Crystal	Symmetry	Case	Theory	Remark	Result	measured
Cr₃Ir	Pm3̄n	-	AM05	-	volume per atom 12.0 A^3/atom	volume 12.85 Å³/atom (diffraction)
InNbO₄	C2/m	absolute temperature 300 K	DFT (r2SCAN)	-	frequency at which the normalised accumulated lattice thermal conductivity reaches 50% 61 cm⁻¹; frequency at which the normalised accumulated lattice thermal conductivity reaches 90% 256 cm⁻¹	-
Na₂CdI₄	I4̄2m	-	DFT (r2SCAN)	-	lowest zone-center optical phonon frequency (negative if imaginary) 20.86 cm⁻¹	-
alpha-Al₂O₃	-	complex formed by an aluminum monovacancy and a fluorine dopant on an oxygen site	hybrid DFT (HSE06)	F_O–v_Al(+3) can rearrange into a lower defect; the host may rearrange around F_O–v_Al(+3); v_Al(+2) can rearrange into a lower defect; the host may rearrange around v_Al(+2); v_Al can rearrange into a lower defect	binding energy Eb for (F_{O}-V_{Al})³⁺ from F_{O}⁺ + V_{Al}²⁺ (positive means attraction) 0.28 eV	-
Pt2NiAgCo8	P2/m	+2% uniaxial strain along [010], other dimensions held	HISS	-	net spin moment 1.46 μB/atom	-
RbLiPuS3	Cmcm	-	r2SCAN+rVV10	-	dNN(Li–S) 2.38 Å; dNN(Pu–S) 2.70 Å; dNN(Rb–S) 3.34 Å	-
LiMg₂	I4/mmm	-	DFT (r2SCAN)	−1.94 eV and −2.05 eV on other faces	OH adsorption energy using the regularized-restored SCAN (r²SCAN) functional -1.69 eV	-
C₁₁H₉ClN₂O₂	P1̄	-	r2SCAN+rVV10	-	average Bader charge of C 0.33 e; average Bader charge of H 0.19 e; average Bader charge of O -1.22 e; average Bader charge of N -1.32 e; average Bader charge of Cl -0.27 e	-
V₂SiO₄	Pnma	-	r2SCAN+U	-	single-axis rms displacement u_rms (V, 298 K) 0.065 Å; single-axis rms displacement u_rms (Si, 298 K) 0.061 Å; single-axis rms displacement u_rms (O, 298 K) 0.073 Å	-
Cs₂TlCd₂Br₇	I4/mmm	-	hybrid DFT (HSE06)	-	computed band gap 2.71 eV	-
SrCaAs₂	P6̄2m	-	r2SCAN+rVV10	-	single-axis rms displacement u_rms (Sr, 0 K) 0.043 Å; single-axis rms displacement u_rms (Ca, 0 K) 0.052 Å; single-axis rms displacement u_rms (As, 0 K) 0.044 Å	-
orthorhombic KNbO₃(100)/stannite Ag₂ZnSnS₄(001) interface	-	-	r2SCAN+rVV10	-	shortest film–substrate distance 2.05 Å	-
Al4SiO8	P-1	element: O	the Bethe-Salpeter equation for an X-ray absorption spectrum (on r2SCAN's bands)	-	σ_abs at the first O K-edge XAS peak (BSE) 1.81 Mb	-
amorphous 51.5SnO₂·17In₂O₃·19.9ZnO·11.7WO₃	-	-	r2SCAN+rVV10	a learned potential made the glass	vibrational specific heat (harmonic, T = 100 K) 0.165 kJ/(kg K); vibrational specific heat (harmonic, T = 150 K) 0.239 kJ/(kg K); vibrational specific heat (harmonic, T = 200 K) 0.296 kJ/(kg K); vibrational specific heat (harmonic, T = 250 K) 0.339 kJ/(kg K); vibrational specific heat (harmonic, T = 300 K) 0.370 kJ/(kg K); vibrational specific heat (harmonic, T = 400 K) 0.410 kJ/(kg K)	-
Hg₅SSeTe₃	R3m	(0001) biaxial strain, ε = +0.8%	SOGGA	-	volume per atom 31.4 A^3/atom	-
HfTiAg₄	P4/mmm	-	DFT (r2SCAN)	-	total DOS at the Fermi energy calculated with SOC 0.35 per eV per atom	-
Eu2RuRh4B4	Fmmm	-	DFT (r2SCAN)	-	site-resolved magnetic moment (Eu) 6.65 Bohr magnetons; site-resolved magnetic moment (Ru) -0.13 Bohr magnetons	-
RuPt3	P4/nmm	-	DFT (r2SCAN)	-	total DOS at the Fermi energy calculated with SOC 1.22 per eV per atom; SOC-corrected cohesive energy 5.40 eV atom⁻¹	-
In₃Se₂S	P3m1	-	SG4	-	computed minimum direct energy gap 0.434 eV	-
rock-salt MgO	-	complex formed by a sodium dopant on a magnesium site and a nitrogen dopant on an oxygen site	hybrid DFT (HSE06)	-	metastable ε(3+/2+) − Ev 0.92 eV; metastable Ec − ε(3+/2+) 5.62 eV; metastable ε(2+/+) − Ev 0.83 eV; metastable Ec − ε(2+/+) 5.71 eV; metastable ε(+/0) − Ev 0.68 eV; metastable Ec − ε(+/0) 5.86 eV	-
MgZrPd6	P4/mmm	-	DFT (r2SCAN)	-	ħω_p (intraband, unscreened) 4.57 eV; lowest unscreened intraband plasma energy over electric-field directions 3.99 eV; energy of the lowest plasmon mode 9.06 eV; solar absorptance of an opaque sample 43 %; T_vis of a 10 nm film 11 %; spectral width of the hyperbolic regime 0.00 eV	-
NbRhP	P6̄2m	-	DFT (r2SCAN)	-	interband contribution to ε2 at 0.5 eV 71; interband contribution to ε2 at 0.75 eV 41; interband contribution to ε2 at 1 eV 43; interband contribution to ε2 at 1.25 eV 33; interband contribution to ε2 at 1.5 eV 29; interband contribution to ε2 at 2 eV 25	-
MoO3	Pna21	Cl on O's site, site 4a at 0.2 0.29 0.46	r2SCAN with HSE06 band edges	further charges may be stable	unpaired-electron count n_unp at a net charge of +1 0.00; unpaired-electron count n_unp at a net charge of 0 1	-
Bi₄CoFe₃O₁₂	P1	-	r2SCAN+U	-	electron band mass 16.00 m_e	-
Ba₂AgIn₃	Cm	-	DFT (r2SCAN)	-	avg. Bader vol. (Ba) 29.8 Å³; avg. Bader vol. (Ag) 30.3 Å³; avg. Bader vol. (In) 33.5 Å³	-
Bi(BF4)3	P63/m	-	DFT (r2SCAN)	-	root mean square atomic displacement (Bi, ∥ c, 298 K) 0.087 Å; 298 K rms displacement ⟨u_⊥c²⟩^(1/2) of bismuth atoms 0.117 Å; root mean square atomic displacement (B, ∥ c, 298 K) 0.100 Å; 298 K rms displacement ⟨u_⊥c²⟩^(1/2) of boron atoms 0.123 Å; root mean square atomic displacement (F, ∥ c, 298 K) 0.163 Å; 298 K rms displacement ⟨u_⊥c²⟩^(1/2) of fluorine atoms 0.165 Å	-
RbCoCr2O8	P-1	-	hybrid DFT (HSE06)	-	computed band gap 3.04 eV	-
ScAg₃As₂O₈	C2/m	(100) biaxial strain, ε = +2.4%	DFT (r2SCAN)	-	computed band gap 1.39 eV	-
amorphous Si2N2O	-	Al on Si's site	hybrid DFT (HSE06)	this method missed its lab check in oxides; a learned potential made the glass; only 2 of 6 sites gave a value	SD of vertical charge transition level from E_VBM across defect sites (q: 0 → -1) 0.51 eV	-
PuRhH₅	Immm	-	DFT (r2SCAN)	-	Pu spin moment magnitude (with SOC) 4.31 Bohr magnetons; net spin magnetisation including spin-orbit coupling 4.88 μB per formula unit	-
amorphous 38.9Ta₂O₅·36.1MgO·15.3HfO₂·9.7ZrO₂	-	-	DFT (r2SCAN)	a learned potential made the glass	static dielectric constant 17.056	-
TiRhSi₂	Pnma	-	DFT (r2SCAN)	-	modulus of rigidity 102 GPa; Young's modulus 254 GPa; Poisson's ratio 0.25; density ρ 6.12 g/cc; bulk modulus 171 GPa; universal anisotropy index (5G_V/GR + KV/KR − 6) 0.07	-